DFT results

Al4 As2 Ga1 Sb3 (I-4m2, #119), (001) biaxial strain, ε = -0.5% / HSE / calculated smallest valence-to-conduction band gap at the same k-point 1.646 eV / E_strained − E_unstrained 0.462 meV atom⁻¹ / mean in-plane normal stress in the tension-positive convention -0.501 GPa
orthorhombic iron disulfide / GGA-PBEsol / calculated smallest valence-to-conduction band gap at the same k-point 1.232 eV
As4 Ir1 Rh3 Zr4 (P-43m, #215) / rSCAN / calculated smallest valence-to-conduction band gap at the same k-point 1.347 eV
Na1 S2 Sc1 (R-3m, #166), uniaxial [11-20] strain of -1.5% / LDA / calculated smallest valence-to-conduction band gap at the same k-point 2.196 eV
Cs2 La2 S1 Se3 (P3m1, #156), under biaxial strain of +1.5% in the (0001) plane, other dimensions fixed / HSE / calculated smallest valence-to-conduction band gap at the same k-point 3.453 eV
Sr2NF (Fd-3m), (001) surface, 5.3 Å film / GGA-PBEsol / calculated smallest valence-to-conduction band gap at the same k-point 0.695 eV
tetragonal BaPbO3 (I4/mcm), +2% biaxial strain in the (100) plane, other dimensions held / optPBE-vdW (remark: doubtful: the gap is so narrow that the bands may be crossed or inverted) / calculated smallest valence-to-conduction band gap at the same k-point 0.033 eV
Pb5 S7 Sn2 (C2/m, #12), at 2 gigapascals / HSEsol / calculated smallest valence-to-conduction band gap at the same k-point 0.203 eV / median of the optical transition energies 2.844 eV
BeZnSeTe (R3m) / HSE / calculated smallest valence-to-conduction band gap at the same k-point 2.029 eV
H1 I2 K1 (C2/c, #15) / HSE / calculated smallest valence-to-conduction band gap at the same k-point 4.996 eV
La4 N2 S3 (C2/c, #15), uniaxial [010] strain of +1.5% / HSE / calculated smallest valence-to-conduction band gap at the same k-point 2.642 eV
Ag3 C6 Hg1 K1 N6 (P312, #149) / HSE / calculated smallest valence-to-conduction band gap at the same k-point 3.849 eV
zinc blende aluminum phosphide, applied [110]–[001] shear of +4.5% / LDA / calculated smallest valence-to-conduction band gap at the same k-point 2.697 eV; vs observed: unstrained AlP (F-43m): smallest direct gap 3.62 eV (experimental value from Madelung's handbook)
scheelite-type hafnium germanate, +2.4% strain along the [100] axis, no transverse cell relaxation / HSE / calculated smallest valence-to-conduction band gap at the same k-point 6.033 eV
Cs1 Cu1 K4 O2 Se1 (P4/mmm, #123), uniaxial [001] strain of +0.75% / r²SCAN / calculated smallest valence-to-conduction band gap at the same k-point 1.456 eV
Hf1 Se1 Te1 (P3m1, #156), under biaxial strain of +3% in the (0001) plane, other dimensions fixed / r²SCAN+rVV10 / calculated smallest valence-to-conduction band gap at the same k-point 1.101 eV
Ga2 Mg1 O6 Sn1 (R3, #146) / r²SCAN / calculated smallest valence-to-conduction band gap at the same k-point 3.412 eV
NbRuSb half-Heusler, (001) biaxial strain, ε = -2.4% / r²SCAN / calculated smallest valence-to-conduction band gap at the same k-point 1.624 eV
C2 Ge1 Si1 (P-6m2, #187), at 6 gigapascals / r²SCANh / calculated smallest valence-to-conduction band gap at the same k-point 2.272 eV
InSc3O6 (Cm), on the lattice of InGa3O6 / HSE / calculated smallest valence-to-conduction band gap at the same k-point 5.594 eV
C8 Si7 Sn1 (F-43m, #216) / r²SCAN / calculated smallest valence-to-conduction band gap at the same k-point 1.745 eV
Hg2 S5 Zn3 (R3m, #160), uniaxial [11-20] strain of +2% / PBE0 / calculated smallest valence-to-conduction band gap at the same k-point 2.201 eV / E_strained − E_unstrained 1.813 meV atom⁻¹ / uniaxial normal stress (compression negative) 1.308 GPa
tetragonal bismuth oxybromide / GW (G₀W₀@PBE) / calculated smallest valence-to-conduction band gap at the same k-point 3.764 eV / median of the optical transition energies 6.991 eV; vs observed: smallest direct gap 3.0 eV (293 K, optical absorption)
RbBeP (P63/mmc) / r²SCAN / calculated smallest valence-to-conduction band gap at the same k-point 1.294 eV
Al1 In3 Sb4(11-20) surface (P3m1, #156), 4.5 Å thick layer / GGA-PBEsol / calculated smallest valence-to-conduction band gap at the same k-point 1.372 eV
C14H6Mn2O6 (P-1) / DD-r²SCANH / calculated smallest valence-to-conduction band gap at the same k-point 5.709 eV
alpha-tin monosulfide (Pnma, #62) / evGW0@r²SCAN (remark: doubtful: the result may owe much to the strain of another method's geometry) / calculated smallest valence-to-conduction band gap at the same k-point 1.728 eV; vs observed: smallest direct gap 1.3 eV (orthorhombic, approximate)
mercury(II) molybdate (C2/c, #15), +2.4% strain along the [100] axis, no transverse cell relaxation / HSE / calculated smallest valence-to-conduction band gap at the same k-point 3.667 eV
Al2GaSe3 (C2/m) / revM06 / calculated smallest valence-to-conduction band gap at the same k-point 3.920 eV
CdAl4Sb4S (R3m), (11-20) surface, 4.3 Å film / WC / calculated smallest valence-to-conduction band gap at the same k-point 1.807 eV
lithium tetraselenophosphate (Pmn2₁, #31) / LDA / calculated smallest valence-to-conduction band gap at the same k-point 1.863 eV
Mg3Al2P4 (C2/c), at 6 GPa / PBE0 / calculated smallest valence-to-conduction band gap at the same k-point 2.707 eV